Calculated properties

formula; space group; method; enthalpy of formation [eV atom⁻¹]; experiment
ScNbBe₂C₂; P6̄m2; r2SCAN; -0.5; -
Ba2ScOsO6; Fm-3m; HSE06; -2.6; -
PdGeS; Pmn2₁; r²SCAN+rVV10; -0.5; -
NiPd₆Zn₂Tl; P4/nmm; r2SCAN; -0.3; -
ScInF6; R-3; r²SCAN+U; -3.5; -
ordered MoSe₁.₂₅Te₀.₇₅; P3m1; PBE+D3(BJ); -0.5; -
Hg₂SO₄ (mercurous sulfate); Pmma; r²SCAN+D4; -1.1; Hg2SO4 (P2/c): formation enthalpy -743.58 kJ/mol (298 K)
KY2S3; P-3m1; r²SCAN+rVV10; -2.2; -
cubic barium chloride; Fm3̄m; LDA; -2.8; BaCl2 (Pnma): formation enthalpy -858.5 kJ/mol (298 K, experimental value from the JANAF tables)
Zr₂NiZnB₂; Amm2; r2SCAN; -0.6; -
Hg2GeSe; P-3m1; PBEsol; -0.1; -
BaSnPo₂; R3̄m; PBE; -0.8; -
Cs₃SbS₃; P2₁3; HSEsol; -1.1; -
ordered Sc₀.₅Al₀.₅N; R3̄m; PBEsol; -1.7; -
Li2CAs2; I4/mmm; PET-OMat-S (machine-learned potential); 0.2; -
CaRe₂O₈ (calcium perrhenate); P3̄m1; r2SCAN; -2.2; -
Ti2HfCN2; I4/mmm; PET-OMAD-S (machine-learned potential); -1.6; -
CaZnAsF; R3̄m; r²SCAN+rVV10; -2.1; -
Li₄Zn₃BeN₄; P4̄3m; HSE06; -0.4; -
CsLi2FeF6; I4mm; r²SCAN+U; -2.9; -
KLi2AuO2; Imm2; MACE-MPA-0 (machine-learned potential); -1.1; -
Co₂HfSi; Fm3̄m; PBE; -0.6; -
Pt3Ni2; P-3m1; PBEsol; 0.2; -
NbCu₂Ir; P4/mmm; r2SCAN; 0.0; -